At the HSE06 level, K3BiF6 (space group Fm-3m) shows an atomic volume of 22 Å³/atom. At the vdW-DF-cx level, SnTaS2 (space group #166) shows a calculated density of 7.38 g/cm^3 and a density of states at the Fermi level of 0.488 per eV per atom. In the lab, SnTaS2 (P63/mmc) shows a density of 7.31 g/cm³ (density from cell, neutron powder diffraction). According to PBEsol, fcc calcium has an atomic volume of 41 Å³/atom. Experimentally, it has a volume of 43.63 Å³/atom (299 K, diffraction). According to r2SCAN+rVV10, NaMn2AgBi2 (space group #99) has a calculated density of 7.75 g/cm^3, a cohesive energy Ec of 2.82 eV atom⁻¹ and a density of states at the Fermi level of 0.278 per eV per atom. At the r2SCAN+rVV10 level, Ni2TaTe2 (space group Pnma) shows a calculated density of 9.30 g/cm^3, an energy relative to competing phases of 3 meV/atom, a cohesive energy Ec of 5.02 eV atom⁻¹ and a density of states at the Fermi level of 0.47 per eV per atom. At the r2SCAN level, K2GeSi3O9 (space group #176) shows a net magnetic moment μ of 0.0 Bohr magnetons per atom. At the r2SCAN+rVV10 level, lithium hexafluoroarsenate (LiAsF6) (space group #225) shows a formation enthalpy of -2.6 eV atom⁻¹. At the MACE-MPA-0 (machine-learned potential) level, Ta2NbC3 (space group I4/mmm) shows a K0 of 368 GPa. At the r2SCAN level, PuCuSn (space group #62) shows an atomic volume of 22 Å³/atom. At the r2SCAN level, RuV2O6 (space group #14) shows a net magnetic moment μ of 0.0 Bohr magnetons per atom. According to HSE06, ThZnBiN (space group #129) has a calculated smallest valence-to-conduction band separation at the same k-point of 0.48 eV. According to r2SCAN, Fe3CrO6 (space group #146) has a net magnetic moment μ of 0.2 Bohr magnetons per atom.